Calculated properties

r²SCAN gives the yttrium gallium nitride YGa₄N₅ (Cmc2₁, orthorhombic) a volumetric mass density of 6.05 g/cm³, an E_hull (compound itself excluded from the hull) of 54 meV per atom and an atomisation energy per atom of 4.80 eV/atom.

r²SCAN gives amorphous Cu57Y43 (remark: a learned potential made the glass) a gravimetric density of 6.120 g/cm³ and an E_form of -0.158 eV/atom.

r²SCAN+rVV10 gives a-Ge₂₉Te₃₁Se₁₆S₂₄ (at.%) (remark: a learned potential made the glass) a gravimetric density of 4.324 g/cm³, a Young's modulus (Y) of 18.925 GPa, an average coordination number of 2.587, an average bond length d_avg of 2.441 Å and an E_form of -0.124 eV/atom.

r²SCAN predicts that the lutetium platinum arsenide LuPtAs (P-6m2, hexagonal) has a volumetric mass density of 12.69 g/cm³, an atomisation energy per atom of 5.53 eV/atom and a DOS at EF of 0.339 per eV per atom.

r²SCAN+rVV10 gives a-(GeO₂)₀.₅₈(SiO₂)₀.₄₂ (remark: a learned potential made the glass) a specific mass of 3.08 g/cm³.

r²SCAN gives the lithium iridium tin germanide LiIr₂Sn₂Ge₂ (Cmce, orthorhombic) a volumetric mass density of 10.81 g/cm³, an E_hull (compound itself excluded from the hull) of 101 meV per atom, an atomisation energy per atom of 4.55 eV/atom and a DOS at EF of 0.24 per eV per atom.

r²SCAN predicts that Ag₆InO₈(NO₃) (Fmm2, orthorhombic) has a volumetric mass density of 6.53 g/cm³.

r²SCAN+rVV10 gives amorphous Nb66Ti21Ta13 oxide (remark: a learned potential made the glass) a specific mass of 4.61 g/cm³.

r²SCAN predicts that TiPd7 (P-6m2) has a volumetric mass density of 11.05 g/cm³, an avg. NN distance rNN of 2.742 Å, an a-axis length of 5.545 Å, a cell length c of 4.472 Å and a mean bond length between the Pd site and its 12 nearest neighbours of 2.762 Å.

r²SCAN gives Na3Mo8N12 (C2/m) a volumetric mass density of 6.82 g/cm³, an E_hull (compound itself excluded from the hull) of -21 meV per atom, an atomisation energy per atom of 5.18 eV/atom and a DOS at EF of 0.16 per eV per atom.

r²SCAN gives the titanium aluminum antimonide Ti₅AlSb₂ (I4/mcm, tetragonal) a volumetric mass density of 5.95 g/cm³, an E_hull (compound itself excluded from the hull) of -33 meV per atom, an atomisation energy per atom of 4.58 eV/atom and a DOS at EF of 0.69 per eV per atom.

r²SCAN gives Ta3Sb4 (I4/mmm) a volumetric mass density of 11.73 g/cm³, an avg. NN distance rNN of 2.874 Å, an a-axis length of 3.608 Å, a cell length c of 22.40 Å and an average distance from the Ta site to the atoms in its nearest-neighbour shell of 3.091 Å.

r²SCAN gives the calcium magnesium iron telluride CaMgFeTe₃ (P4mm, tetragonal) a volumetric mass density of 4.85 g/cm³, an E_hull (compound itself excluded from the hull) of 311 meV per atom and an atomisation energy per atom of 3.27 eV/atom.

GGA-PBEsol gives the uranium nickel antimonide UNiSb₂ (P4/nmm, tetragonal) (remark: not the ground state) a volumetric mass density of 10.90 g/cm³, an avg. NN distance rNN of 2.793 Å, an a-axis length of 4.298 Å, a cell length c of 8.911 Å and a mean bond length between the Ni site and its 4 nearest neighbours of 2.585 Å. In experiments on it, a = 4.322, c = 9.081 Å.

r²SCAN predicts that Nd₅Si₃N (P6₃/mcm, hexagonal) has a volumetric mass density of 6.18 g/cm³ and a DOS at EF of 0.131 per eV per atom.

r²SCAN predicts that the barium indium antimonide BaIn₂Sb₄ (Pnma, orthorhombic) has a volumetric mass density of 6.07 g/cm³, an E_hull (compound itself excluded from the hull) of 18 meV per atom and an atomisation energy per atom of 2.94 eV/atom. When it is measured, the density is 6.327 g/cm³ (orthorhombic, calculated from lattice parameters).

r²SCAN predicts that the In-Sn-Bi compound In₄Sn₄Bi (I4/mmm, tetragonal) has a volumetric mass density of 7.65 g/cm³.

r²SCAN predicts that the calcium scandium sulfide CaSc₂S₄ (Pnma, orthorhombic) has a volumetric mass density of 2.95 g/cm³, an E_hull (compound itself excluded from the hull) of -5 meV per atom and an atomisation energy per atom of 5.40 eV/atom.

r²SCAN predicts that the iron indium oxide FeInO₃ (C2/m, monoclinic) has a volumetric mass density of 5.77 g/cm³, an E_hull (compound itself excluded from the hull) of 34 meV per atom and an atomisation energy per atom of 4.85 eV/atom.

r²SCAN+rVV10 gives the Sr-Sn-Bi compound Sr₂SnBi₂ (P4/mbm, tetragonal) a volumetric mass density of 6.92 g/cm³, an E_hull (compound itself excluded from the hull) of 86 meV per atom, an atomisation energy per atom of 3.22 eV/atom and a DOS at EF of 0.56 per eV per atom.

r²SCAN gives HfTi2N4 (C2/m) a volumetric mass density of 7.60 g/cm³, an E_hull (compound itself excluded from the hull) of 40 meV per atom, an atomisation energy per atom of 6.71 eV/atom and a DOS at EF of 0.07 per eV per atom.

a learned potential predicts that a-Ge₁₃As₃₆Te₅₁ (at.%) has a specific mass of 5.190 g/cm³, an atomic number density of 30.798 atoms/nm³ and an average coordination number of 2.700.

r²SCAN predicts that the La-Pr-Sn compound LaPrSn₆ (P4/mmm, tetragonal) has a volumetric mass density of 7.50 g/cm³, an E_hull (compound itself excluded from the hull) of 20 meV per atom and a DOS at EF of 0.63 per eV per atom.

r²SCAN+rVV10 gives the potassium sodium aluminum antimonide KNaAl₂Sb₈ (Pm, monoclinic) a volumetric mass density of 4.78 g/cm³, an E_hull (compound itself excluded from the hull) of 27 meV per atom and an atomisation energy per atom of 2.90 eV/atom.